Simulation summary

[r²SCAN+SOC] trigonal Ti₃P₂S₈ [No. 164]: magnetocrystalline energy = -0.010 meV per magnetic atom, spin magnetization μ₀M = 0.08 T
[PBEsol] orthorhombic SiC [No. 65]: cell volume per atom = 14.6 Å³ per atom; vs experiment: SiC (R3m): volume = 10.36 Å³/atom (diffraction)